DFT results

r2SCAN run on Ti4GeSi7 in I2_12_12_1 finished: E_form = -0.50 eV per atom
r2SCAN run on Ag2P7 in C2/m finished: E_form = -0.06 eV per atom
rev-vdW-DF2 run on jamesonite Pb4FeSb6S14 finished: E_form = -0.40 eV per atom
r2SCAN run on K2Ca6Si4O15 in P2/c finished: E_form = -3.16 eV per atom
vdW-DF-C09 run on CaCu2Al in R-3m (remark: doubtful: it includes the strain energy of another functional's geometry) finished: E_form = -0.21 eV per atom
HSE06 run on orthorhombic Ta3N5 finished: E_form = -1.15 eV per atom [measured: formation enthalpy = -849.8 kJ/mol (powder, high-temperature oxide melt drop solution calorimetry)]
r2SCAN run on Sc2MgCu2 in P4/mbm finished: E_form = -0.23 eV per atom
r2SCAN run on MoCo2 in Cmcm finished: E_form = 0.18 eV per atom
r²SCAN+U+rVV10 run on LiTl2VCl5 in Cmc2_1 finished: E_form = -1.50 eV per atom
r2SCAN run on Zr4VGa3 in I4/mcm finished: E_form = -0.55 eV per atom
MACE-MPA-0+D3(BJ) (machine-learned potential) run on Cu2ZnBr4 in I-42m finished: E_form = -0.70 eV per atom
r2SCAN run on V10Ge3Si3 in Fmm2 finished: E_form = -0.50 eV per atom